K2EuGeSe5 (P21/c): calculated and measured properties

Band gap: calculated: rVV10 0.00 eV; PBEsol with Hubbard-I f levels, on the r2SCAN+rVV10 structure 1.70 eV; HSE06 1.66 eV; r2SCAN 0.28 eV; HSE06+D3 1.87 eV; LC-ωPBE, on the r2SCAN+rVV10 structure 6.61 eV; r2SCAN0 2.99 eV; CAM-B3LYP, on the r2SCAN+rVV10 structure 4.64 eV; PBEsol 0.12 eV; PBE0 2.58 eV; r2SCAN+D3 0.30 eV; HSEsol 1.74 eV; PBE+D3 0.14 eV; LDA 0.14 eV | experiment: 1.84 eV (monoclinic)
Volume: calculated: AM05 28.75 Å³/atom; rVV10 29.49 Å³/atom; PBE+D3 28.1 Å³/atom; r2SCAN0 29.44 Å³/atom; optB86b-vdW 28.48 Å³/atom; r2SCAN 29.21 Å³/atom; rev-vdW-DF2 28.66 Å³/atom; PBEsol 27.98 Å³/atom; optB88-vdW 28.94 Å³/atom; BEEF-vdW 30.99 Å³/atom; HSEsol 28.45 Å³/atom; HSE06 29.99 Å³/atom; PBE0 29.96 Å³/atom; LDA 26.57 Å³/atom | experiment: 29.22 Å³/atom (167 K, diffraction)
Density: calculated: r2SCAN+rVV10 4.53 g/cm³ | experiment: 4.404 g/cm³ (monoclinic, 167 K, X-ray density)